As measured, unstrained C (Fd-3m) has a thermal conductivity of 2400 W/(m K) (single crystal, 295 K). As measured, unstrained C (diamond, Fd-3m) has a thermal conductivity of 2000 W/(m K) (293 K) and a thermal conductivity of 2000 W/(m K).
Task: estimate the DFT-PBEsol result for cubic diamond (carbon) (uniaxial strain ∥ [001]: -0.8%).
Answer: lowest optical phonon frequency at Γ (imaginary shown as negative) 1316 cm-1, κl,avg (300 K) 2443 W/mK, phonon thermal conductivity perpendicular to the c-axis at room temperature 2452 W/mK, c-axis lattice thermal conductivity at room temperature 2424 W/mK and mean phonon thermal conductivity κph at room temperature, excluding phonon-isotope scattering 3348 W/mK

Q: What does PBEsol, harmonic give for Sm2CuCoO6 in R-3, rhombohedral?
A: The lowest Γ-point optical phonon frequency (PBEsol, negative if imaginary) is 81 cm-1, the GGA-PBEsol frequency of the top Gamma-point phonon excluding the LO shift is 621 cm-1, the PBEsol-calculated frequency of the lowest-lying cell-doubling phonon (negative for an unstable mode) is 63 cm-1, the most negative phonon frequency (PBEsol, 0 if no imaginary modes) is 0 cm-1, the PBEsol highest phonon frequency ω_max is 628 cm-1 and the PBEsol mean phonon frequency ⟨ω⟩ is 309 cm-1.

Q: What does DFT-PBEsol give for SrPtH3 in Pm-3m, cubic?
A: The computed band-gap energy is 0.00 eV.

Q: What does DFT-PBE give for SrOsH8 in Ccce, orthorhombic?
A: The density is 4.97 g/cm³, the energy above the convex hull of competing phases is -25 meV atom⁻¹ and the cohesive energy (E_coh) is 3.10 eV/atom.

Q: What does DFT-r2SCAN give for LiTaWO6 in C2/m, monoclinic?
A: The density is 7.47 g/cm³, the energy above the convex hull of competing phases is 34 meV atom⁻¹ and the cohesive energy (E_coh) is 6.48 eV/atom.

In the lab, Mg(ClO4)2 (P21/c) shows a formation enthalpy of -0.53602 eV/atom (298 K). In the lab, Mg(ClO4)2 (P21/c) shows a volume of 12.82 Å³/atom (296 K, diffraction).
Q: What does DFT-PBEsol give for Mg(ClO4)2 in I-4m2 (compare: mixture)?
A: The volume V from the PBE functional revised for solids (PBEsol) is 11.91 Å³/atom and the E_f (PBEsol) is -0.489 eV/atom.

Q: What does r2SCAN+rVV10 give for Bi2GeTe4 in P-3m1?
A: The static dielectric constant κ is 217.1.

Task: estimate the DFT-r2SCAN result for ThCr2Si2-type SmCo2Si2.
Answer: V/N 14.9 Å³/atom